Calculated properties

1. Ca5Te4S (space group Immm), holes: HSE06 with spin–orbit coupling maximum S²σ/τ at 300 K 2.7 ×10¹⁰ W/(m K² s), maximum S²σ/τ at 600 K 8.9 ×10¹⁰ W/(m K² s), maximum S²σ/τ at 900 K 16 ×10¹⁰ W/(m K² s)
2. PdScSi (space group Pnma, orthorhombic): r²SCAN maximum phonon energy 46 meV
3. Pb2ZrTiO6(100) (I4mm) [perovskite (110)] on ZnCN2(100) (I-42d): r2SCAN+rVV10 minimum distance across the interface d_min 1.92 Å
4. tetragonal La4310: r²SCAN volume 12.1 Å³/atom; vs observed: La4Ni3O10 (Cmce): volume = 12.16 Å³/atom (diffraction)
5. Mg12RhIn3 (space group P4/mmm): r²SCAN number of electrons in occupied 4d states per Rh atom 9.0, mean energy of the filled rhodium 4d states measured from the Fermi level -1.87 eV, number of electrons in occupied 5s states per In atom 1.7, mean energy of the filled indium 5s states measured from the Fermi level -5.61 eV, number of electrons in occupied 5p states per In atom 3.6, mean energy of the filled indium 5p states measured from the Fermi level -2.52 eV
6. spinel CoCr2O4 (space group Fd-3m), (111) surface, ending in half a plane of Cr over Co, from the bulk band edges: r2SCAN+U VBM depth below vacuum 4.43 eV
7. Bi2CaCdK2 (space group Ibam, orthorhombic): HSE06 calculated minimum vertical gap between the valence and conduction bands 0.97 eV, bandgap calculated with spin–orbit coupling (SOC) 0.53 eV, calculated lowest direct bandgap including spin-orbit interaction 0.53 eV
8. (02-21)-oriented LiO6TaTe surface (space group R3, rhombohedral): r²SCAN E_surf 1.38 J/m2